At the BLYP level, hexagonal cesium arsenide (Cs$_3$As) in P6$_3$cm, hexagonal shows a volume per atom of 56.2 Å^3/atom. In experiments on it, the volume is 46.77 Å³/atom (293 K, diffraction). According to r²SCAN, monoclinic LaVO$_2$(IO$_3$)$_4$·H$_2$O in P2$_1$, monoclinic has a hole mass 11° off the ab-plane normal of 5.6 m_0, an effective mass of holes at 11° to the a-axis of 14 m_0 and a b-axis hole effective mass of 14 m_0. At the r²SCAN level, recoil-free γ-ray resonance absorption by tin-119 in tetragonal strontium palladium tin silicide (SrPdSn$_2$Si) in I4mm, tetragonal shows a Sn Mössbauer isomer shift with respect to CaSnO$_3$ or SnO$_2$ of 2.18 mm/s, a nuclear quadrupole splitting of Sn of -1.36 mm/s, a V$_{zz}$ at the Sn nucleus of 15.6 ×10²¹ V/m² and an electric field gradient asymmetry η at the tin nucleus of 0.60. At the DFT-LDA level, hexagonal titanium nitride (TiN) in P$\bar{6}$m2, hexagonal (in the MoN lattice) shows an electronic DOS in a window of about ±0.2 eV centered on the Fermi energy of 1.037 states/eV per atom, an avg. Fermi velocity v$_F$ of 2.311 10⁵ m/s and a largest single-site spin moment (m$_{max}$) of 0.000 μB. At the r2SCAN+U level, monoclinic NiTeO$_4$ in P2$_1$/c, monoclinic shows a theoretical smallest valence-to-conduction band separation at the same k-point of 1.77 eV. At the r2SCAN+rVV10 level, AlPoAt in P21/c shows a volume per atom of 38.6 Å^3/atom. According to HSE06+D3, trigonal Ga$_{12}$OS$_{11}$ in P321, trigonal has an enthalpy of formation of -0.81 eV per atom. At the r2SCANh level, Bi15Sc16AlO48 in R3 shows a volume per atom of 13.4 Å^3/atom. At the r2SCAN + SOC level, n-type carriers in orthorhombic ordered InAs$_{0.75}$P$_{0.25}$ in Pmm2, orthorhombic (remark: The undoped crystal's own electrons and holes change the coefficient by 10 μV/K or more up to 10¹⁸ per cm³ at 900 K, and the second set's often at heavier doping and lower temperature too. Those values hang on the gap, and on giving electrons and holes the same relaxation time. r2SCAN usually makes a gap too narrow. HSE06 gives these bands a gap of 0.59 eV) shows a thermoelectric power (TEP) at 300 K with doping of 1e+19 per cubic centimetre of -35 uV/K. According to r²SCAN, Ga2Al2As2O9 in Pbam (at 300 K) has a median velocity of the phonons responsible for heat conduction of 3.5 km s⁻¹. According to r²SCAN, CeEr3S6 in P21/m has a mean Ce Bader volume of 19.8 Å^3, a mean Er Bader volume of 14.8 Å^3 and a mean S Bader volume of 28.0 Å^3. According to r2SCAN with HSE06's shift, Hf$_{0.85}$Zr$_{0.09}$Sc$_{0.06}$O$_{0.788}$N$_{0.788}$ glass (remark: a learned potential made the glass) has a theoretical Tauc gap of 3.11 eV and a RI at 633 nm of 2.516. According to r²SCAN, trigonal RuTlTeO$_6$ in P$\bar{3}$1c, trigonal has a shear modulus of 26 GPa and an elastic modulus (E) of 68 GPa. According to r²SCAN, monoclinic lanthanum copper oxide (La$_3$CuO$_6$) in P2/m, monoclinic has a mean La Bader volume of 18.1 Å^3, a mean Cu Bader volume of 11.5 Å^3 and a mean O Bader volume of 13.8 Å^3. At the r2SCAN+rVV10 with HSE06 band edges level, Pnma SrCaGe(100) on P63mc MgTe(10-10) shows a valence band offset ΔE$_v$ (positive if lower in the substrate) of 1.86 eV and a conduction band offset ΔE$_c$ (positive if lower in the substrate) of -0.39 eV. According to r2SCAN+rVV10, orthorhombic Ag$_3$Te$_2$S in Cmcm, orthorhombic has an unscreened Drude ħω_p of 2.75 eV, a smallest principal Drude plasma energy ħω_p of 1.15 eV, a lowest-energy plasmon of 1.77 eV, an extent of the optically clear region above the plasmon energy of 0.00 eV and an opaque-surface solar absorptance α$_{sol}$ of 64 %. According to r²SCAN, tetragonal Mg$_4$CdIn$_3$ intermetallic in P4/mmm, tetragonal has an interband part of Im ε(ω) at a photon energy of 0.5 eV of 41, an interband part of Im ε(ω) at a photon energy of 0.75 eV of 12, an interband part of Im ε(ω) at a photon energy of 1 eV of 17, an interband part of Im ε(ω) at a photon energy of 1.25 eV of 37, an interband part of Im ε(ω) at a photon energy of 1.5 eV of 21 and an interband part of Im ε(ω) at a photon energy of 2 eV of 24. At the r2SCAN+rVV10 level, a (001)-oriented surface of tetragonal calcium lanthanum selenide (CaLa$_2$Se$_4$) in I$\bar{4}$2d, tetragonal (terminated by a half-occupied layer of La, with 2 Se beneath) shows a surface energy γ of 0.91 J/m2. At the r²SCAN level, WC-type NbN ([11$\bar{2}$0], [1$\bar{1}$00] shear strain component = +3%) shows an electronic DOS in a window of about ±0.2 eV centered on the Fermi energy of 0.079 states/eV per atom, a strain energy E$_s$ of 6.065 meV atom⁻¹ and a σ$_{shear}$ of 6.026 GPa. According to r²SCAN, CaLuAlSi2 in Pnma has a theoretical bandgap energy of 0.00 eV. According to a learned potential, Si$_{0.59}$Al$_{0.41}$O$_{0.916}$N$_{0.586}$ glass has a dens. of 2.790 g cm⁻³, an atomic number density ρ$_0$ of 83.259 atoms/nm³ and an average cation CN of 4.114. At the HSE level, a complex of Zr-site Ge and O-site N (Ge$_\text{Zr}$–N$_\text{O}$) in m-ZrO$_2$ (remark: Ge_Zr–N_O(+5) has rearranged away from the named sites) shows an ε(+4/+5) − E$_v$ of 0.79 eV and an E$_c$ − ε(+4/+5) of 4.42 eV. At the r2SCAN+U level, YBi3Cr4O12 in Pm shows a formation energy relative to the convex hull of 19 meV atom⁻¹, a crystallographic density D$_x$ of 8.06 g cm⁻³ and a ΔE$_f$ with SOC of -2.118 eV per atom. At the G0W0+BSE level, trigonal sodium lanthanum selenide (NaLaSe$_2$) in P$\bar{3}$m1, trigonal (remark: doubtful) shows a binding energy E$_b$ of the lowest-energy direct exciton of 0.501 eV, an E$_X$ (lowest bright state) of 3.266 eV and an index of refraction at 589 nm (excitons included) of 2.539. At the r2SCAN with HSE06 band edges level, N on the C site (N$_\text{C}$) in hexagonal Al$_5$C$_3$N in P6$_3$/mmc, hexagonal (4f site at (1/3, 2/3, 0.14)) (remark: further charges may be stable) shows an ε(0/+1) − E$_v$ of 2.30 eV and a donor ionization energy (0/+1) of 0.02 eV. According to r2SCAN+rVV10 shifted to the HSE06 gap, triclinic LiTlI$_4$O$_{12}$ in P$\bar{1}$, triclinic has an E$_{onset}$ (direct absorption, α = 1/μm) of 3.82 eV, a theoretical E$_{onset}$ − E$_g$ of 0.10 eV, an E$_{onset}$ (direct absorption, α = 10/μm) of 4.32 eV, a direct optical absorption coefficient α at λ = 589 nm of 0.00 per μm and an ideal solar conversion efficiency of a 0.5 micron thick PV cell without phonon-assisted absorption of 0.3 %. According to r²SCAN, cubic ruthenium aluminum antimonide (Ru$_2$AlSb) in Fm$\bar{3}$m, cubic has a density of states at the Fermi level with spin-orbit coupling of 0.09 per eV per atom. At the r2SCAN+U+rVV10 shifted to the HSE06 gap level, monoclinic GeVI$_4$ in C2/m, monoclinic shows a 589 nm index of refraction with vibration direction approximately normal to (100) of 2.57, an index of refraction at 589 nm for light polarized 7° from the c-axis of 2.74 and an index of refraction along b at a wavelength of 589 nm of 2.75. At the r²SCAN level, rhombohedral hafnium tin carbide (Hf$_5$Sn$_2$C$_3$) in R$\bar{3}$m, rhombohedral shows a crystallographic density D$_x$ of 11.84 g cm⁻³, a ΔE vs. competing phases of -2 meV atom⁻¹, a cohesive energy of 7.02 eV per atom and a D(E$_F$) of 0.25 per eV per atom. At the r2SCAN+rVV10 level, monoclinic CrAsSe$_4$ in C2/m, monoclinic shows a magnetic polarization J of 0.20 T and a spin polarization at E$_F$ of 20 %. According to r²SCAN, orthorhombic Sc$_2$CuSn$_6$ intermetallic in Cmmm, orthorhombic has a density of states at the Fermi level with spin-orbit coupling of 0.32 per eV per atom. According to r²SCAN, MgMoB4 in P6/mmm has a 4d-projected local density of states at the Fermi level per eV per molybdenum atom of 0.50 and a 2p-projected local density of states at the Fermi level per eV per boron atom of 0.097.